Computed values

formula	symmetry	case	functional	remark	result	measured
NiTe2/1L WS2	-	-	r²SCAN+rVV10	-	unrelaxed work of separation W_sep 0.299 J/m^2; height of the monolayer above the substrate surface 3.487 Å; contact work function 4.665 eV; shift of the vacuum level caused by the 2D overlayer 0.011 eV	-
Dy3CuGeSe7	P63, no. 173	vacancy on the germanium sublattice, Δμ at the growth limit of lowest defect ΔHf	r²SCAN with HSE06 band edges	further charges may be stable	ΔEf(q = +2) with the Fermi energy at the VBM 1.72 eV; ΔEf(q = +1) with the Fermi energy at the VBM 2.37 eV; ΔEf(q = 0) with the Fermi energy at the VBM 3.26 eV; ΔEf(q = -2) with the Fermi energy at the VBM 5.05 eV; ΔEf(q = -3) with the Fermi energy at the VBM 6.48 eV; ΔEf(q = -4) with the Fermi energy at the VBM 7.80 eV	-
Sr2Ru2As2N	C2/m, no. 12	germanium replacing arsenic, 1 out of 8	r²SCAN+SOC	-	density of states within about 0.4 eV of the Fermi energy 0.475 states/eV per atom	-
Gd2Ti0.5Sn1.5O7	Fd-3m	random alloy	r2SCAN meta-GGA	-	energy of mixing 4.2 meV/atom; mixing enthalpy interaction parameter 0.123 eV per shared site; net spin magnetization 0.00 μB/atom; ρ_calc 7.41 g/cm^3; (V − V_Vegard)/V_Vegard 0.0 %	-
SrRu2GeP	I4mm, no. 107	-	r2SCAN meta-GGA	-	calculated band gap Eg 0.00 eV	-
Cu2TlInSe4	I-4, no. 82	1:1 superlattice	GGA-PBEsol	-	volume 24.5 Å3/atom	-
Ni(111) on LiTaO3(10−10) (lithium niobate structure)	-	-	r²SCAN+rVV10	this method failed a lab check: a work of adhesion's change between two substrates	work of separation W_sep 1.36 J/m^2; W_adh (upper limit 2 × metal surface energy) 1.36 J/m^2; contact angle (CA) 117 °	-
La3Co2Si2N3	I4/mmm, no. 139	-	r2SCAN meta-GGA	-	average Bader volume per La atom 19.8 Å^3; average Bader volume per Co atom 14.1 Å^3; average Bader volume per Si atom 10.8 Å^3; average Bader volume per N atom 16.3 Å^3	-
K2GeAs2	Ibam, no. 72	-	r²SCAN+rVV10	-	elastic stiffness constant C11 40.6 GPa; elastic stiffness constant C12 15.7 GPa; elastic stiffness constant C13 9.9 GPa; elastic stiffness constant C22 47.9 GPa; elastic stiffness constant C23 5.3 GPa; elastic stiffness constant C33 71.3 GPa	-
Sc3AsN	Cmcm, no. 63	-	r2SCAN meta-GGA	-	perceptual lightness L* 63; CIELAB red-green coordinate a* 8; yellowness (b*) -1; CIELAB chroma 8	-
MgHgSi2P4	I-4, no. 82	arsenic replacing silicon, 2d site at (0, 0.5, 0.75)	r²SCAN with HSE06 band edges	-	trap level Et − Ev (0/+1) 1.60 eV; trap depth Ec − Et (0/+1) 0.60 eV; trap level Et − Ev (−1/0) 1.86 eV; trap depth Ec − Et (−1/0) 0.34 eV	-
C16H14N2S3	P-1	-	r²SCAN+rVV10	-	mean net atomic charge of C from Bader analysis 0.06 e; mean net atomic charge of H from Bader analysis 0.08 e; mean net atomic charge of N from Bader analysis -1.30 e; mean net atomic charge of S from Bader analysis 0.16 e	-
Ba3Cu4Ga2	C2/m, no. 12	-	r2SCAN meta-GGA	-	enthalpy of formation -0.20 eV atom⁻¹	-
A15 Nb3Si	Pm-3n	-	r2SCAN meta-GGA	-	volume 16.6 Å3/atom	Nb3Si (Pm-3m): volume = 18.79 Å³/atom (diffraction)
K6Br5F	C2/m, no. 12	-	r²SCAN+rVV10 shifted to the HSE06 gap	-	absorption threshold for vertical transitions at α = 1 μm⁻¹ 5.63 eV; calculated absorption onset energy minus bandgap 0.03 eV; absorption threshold for vertical transitions at α = 10 μm⁻¹ 6.61 eV; α_direct at λ = 589 nm 0.00 per μm; theoretical maximum power conversion efficiency of a 0.5 μm thick solar cell from direct absorption 0.0 %	-
BaBi4O6Br2	I4/mmm	-	r²SCAN + spin-orbit coupling	The undoped crystal's own electrons and holes change the coefficient by 10 μV/K or more up to 10²¹ per cm³ at 300 K, up to 10²¹ at 600 K and up to 10²¹ at 900 K, and the second set's often at heavier doping and lower temperature too. Those values, of which some even have their sign reversed, hang on the overlap, and on giving electrons and holes the same relaxation time. r2SCAN can close a real gap	undoped electrical conductivity over relaxation time along the a axis at 300 K 34 ×10¹⁸ per Ω m s; undoped electrical conductivity over relaxation time along the a axis at 600 K 36 ×10¹⁸ per Ω m s; undoped electrical conductivity over relaxation time along the a axis at 900 K 39 ×10¹⁸ per Ω m s; intrinsic c-axis conductivity per unit relaxation time (σc/τ) at T = 300 K 0.28 ×10¹⁸ per Ω m s; intrinsic c-axis conductivity per unit relaxation time (σc/τ) at T = 600 K 0.26 ×10¹⁸ per Ω m s; intrinsic c-axis conductivity per unit relaxation time (σc/τ) at T = 900 K 0.22 ×10¹⁸ per Ω m s	-
FrAuNpSe3	Cmcm, no. 63	-	r²SCAN+rVV10	-	energy above the ground-state hull 0.0 meV/atom; ρ_calc 8.19 g/cm^3; formation energy with SOC -1.273 eV atom⁻¹	-
tetragonal scheelite BiVO4 (001) surface	-	terminated by 2 O over BiV, from the bulk band edges	r2SCAN meta-GGA	-	surface ionization energy 7.40 eV	-
Y2CoPd	P4/mmm, no. 123	-	r2SCAN meta-GGA	-	magnetization 0.12 T; spin polarization at the Fermi level 30 %	-
C14H14Cl2Zr	C2/c, no. 15	-	r²SCAN+rVV10 shifted to the HSE06 gap	-	zero-frequency electronic refractive index 1.88; optical permittivity ε_opt 3.54; n at 589 nm 1.95; long-wavelength birefringence 0.151; birefringence Δn at 589 nm 0.195; Vd 16	-
Ba2AgGa3Al4	P-4m2	-	r2SCAN meta-GGA	-	perceptual lightness L* 81; CIELAB red-green coordinate a* 0.00; yellowness (b*) -1; CIELAB chroma 1	-
BaV4O9	P2/c	-	r²SCAN+U	-	pressure coefficient of the band gap dE_g/dP -12.8 meV/GPa; calculated dE_g/d ln V 1.00 eV; calculated direct-gap volume deformation potential aV 1.00 eV; logarithmic volume derivative of the magnetic moment 0.17; hydrostatic bulk modulus 78.1 GPa	-
Ca3N4	C2/m	-	r2SCAN meta-GGA	-	N(EF) 0.25 per eV per atom	-
LiNi2IO6	R3, no. 146	neutral iodine on the lithium site, calculated in a cell of 40 atoms	GGA-PBEsol	doubtful: the result may have an error that comes from the set-up or the analysis	mean outward relaxation of the nearest neighbours around the defect 0.218 Å	-
Fe4Ni3PtSi16	P4/mmm	-	r2SCAN meta-GGA	-	volume 13.1 Å3/atom	-
amorphous Ge25In14Se32Te29	-	-	r²SCAN+rVV10	a learned potential made the glass	volumetric mass density 5.274 g/cm^3; tensile modulus 27.575 GPa; average coordination number Z 3.020; average bond length 2.637 Å; formation energy E_f -0.209 eV atom⁻¹	-
NaSH	P21/m, no. 11	holes	HSE06 + spin-orbit coupling	-	maximum power factor per unit relaxation time (PF/τ) at 300 K 29 ×10¹⁰ W/(m K² s); maximum power factor per unit relaxation time (PF/τ) at 600 K 63 ×10¹⁰ W/(m K² s); maximum power factor per unit relaxation time (PF/τ) at 900 K 83 ×10¹⁰ W/(m K² s)	-
LiTaPtZn	F-43m, no. 216	-	DFT-LDA	-	volume 13.9 Å3/atom	-
C17H9F4N	P-1, no. 2	-	r²SCAN+rVV10 shifted to the HSE06 gap	-	zero-frequency electronic refractive index 1.85; optical permittivity ε_opt 3.43; n at 589 nm 1.93; long-wavelength birefringence 0.529; birefringence Δn at 589 nm 0.640; Vd 14	-
CoAlO3	R-3, no. 148	at 300 kelvin	r²SCAN+U	-	a-axis lattice thermal conductivity of a single 100 nm grain 23 W/(m K); b-axis lattice thermal conductivity of a single 100 nm grain 23 W/(m K); c-axis lattice thermal conductivity of a single 100 nm grain 20 W/(m K)	-
SrSb	P-62m	-	HSE06 hybrid DFT	-	calculated band gap Eg 0.31 eV	-
TaNi12Si3	P4/mmm, no. 123	-	r2SCAN meta-GGA	-	enthalpy of formation -0.40 eV atom⁻¹	-